Experimental results

[measured] SrAg (Pnma, 40 atoms per cell, diffraction): unit cell volume = 1264 Å³, or 31.59 Å³ per atom
[measured] InCuSe2 (I-42d, Z = 4, powder): unit cell volume = 389 Å³, or 24.31 Å³ per atom
[measured] EuAuSb (P63/mmc, Z = 2): unit cell volume = 160.2 Å³, or 26.70 Å³ per atom
[measured] KTaN2 (Pbca, 64 atoms per cell, 293 K, powder X-ray diffraction): unit cell volume = 1159 Å³, or 18.11 Å³ per atom
[measured] Na5YW4O16 (I41/a, 104 atoms per cell, 300 K, diffraction): unit cell volume = 1483 Å³, or 14.26 Å³ per atom
[measured] HoCrO3 (orthorhombic GdFeO3-type perovskite, Pnma, Z = 4, 300 K, Pbnm setting, powder XRD): unit cell volume = 218.5 Å³, or 10.92 Å³ per atom
[measured] Al8Cu4Y (Mn12Th type, I4/mmm, 26 atoms per cell): unit cell volume = 393.8 Å³, or 15.15 Å³ per atom
[measured] BaH2 (Pnma, Z = 4, powder X-ray diffraction): unit cell volume = 223.4 Å³, or 18.62 Å³ per atom
[measured] Ba3Ge4 (P42/mnm, 28 atoms per cell, diffraction): unit cell volume = 894.2 Å³, or 31.93 Å³ per atom
[measured] Cs2Hg6S7 (tetragonal, P42nm, 30 atoms per cell): unit cell volume = 810.3 Å³, or 27.01 Å³ per atom
[measured] Gd2Ni7 (Gd2Co7 type, R-3m, hexagonal axes, Z = 6): unit cell volume = 774.9 Å³, or 14.35 Å³ per atom
[measured] K2PdN4O12 (P21/c, 76 atoms per cell, diffraction): unit cell volume = 1161 Å³, or 15.27 Å³ per atom
[measured] HPd (Fm-3m, Z = 4, diffraction): unit cell volume = 64.96 Å³, or 8.12 Å³ per atom
[measured] LaRu4B4 (NdCo4B4 type, P42/n, 18 atoms per cell): unit cell volume = 228.1 Å³, or 12.67 Å³ per atom
[measured] YH3O3 (P63/m, 14 atoms per cell, diffraction): unit cell volume = 120.3 Å³, or 8.59 Å³ per atom
[measured] Bi2Pt2O7 (face-centred cubic, Fd-3m, Z = 8): unit cell volume = 1112 Å³, or 12.64 Å³ per atom
[measured] Be22Mo (face-centred cubic, Fd-3m, 184 atoms per cell): unit cell volume = 1575 Å³, or 8.56 Å³ per atom
[measured] PrPtIn (P-62m, Z = 3, powder X-ray diffraction): unit cell volume = 205.2 Å³, or 22.79 Å³ per atom
[measured] Co3V2O8 (Cmce, Z = 4, 14 K, neutron powder diffraction): unit cell volume = 574.2 Å³, or 11.04 Å³ per atom
[measured] MnO (fcc lattice, Fm-3m, Z = 4): unit cell volume = 87.53 Å³, or 10.94 Å³ per atom
[measured] LaInAu (Fe2P type, P-62m, 9 atoms per cell, X-ray powder diffraction): unit cell volume = 223.1 Å³, or 24.79 Å³ per atom
[measured] MnTl2As2S5 (Cmce, Z = 8, diffraction): unit cell volume = 1943 Å³, or 24.29 Å³ per atom
[measured] Mn3Ga (tetragonal D0_22, I4/mmm, Z = 2, 300 K, X-ray diffraction): unit cell volume = 108.6 Å³, or 13.58 Å³ per atom
[measured] Te2H2O3F4 (Fdd2, Z = 8, diffraction): unit cell volume = 1159 Å³, or 13.17 Å³ per atom
[measured] KO3 (I4/mcm, 32 atoms per cell, 253 K, diffraction): unit cell volume = 532.5 Å³, or 16.64 Å³ per atom
[measured] Na3Li3Al2F12 (Ia-3d, 160 atoms per cell, diffraction): unit cell volume = 1770 Å³, or 11.06 Å³ per atom
[measured] DyPdAl (Pnma, 12 atoms per cell, 295 K, XRD): unit cell volume = 235 Å³, or 19.58 Å³ per atom
[measured] CaHg (cubic, Pm-3m, Z = 1): unit cell volume = 52.73 Å³, or 26.37 Å³ per atom
[measured] SrIrO3 (orthorhombic perovskite, Pnma, 20 atoms per cell, Pnma setting, literature): unit cell volume = 246.5 Å³, or 12.33 Å³ per atom
[measured] CsCdBr3 (hexagonal, P63/mmc, Z = 2): unit cell volume = 343.7 Å³, or 34.37 Å³ per atom
[measured] Mg2TiO4 (spinel, Fd-3m, 56 atoms per cell): unit cell volume = 604.9 Å³, or 10.80 Å³ per atom
[measured] Er3InN (Pm-3m, 5 atoms per cell, experimental value quoted from earlier work): unit cell volume = 106.2 Å³, or 21.25 Å³ per atom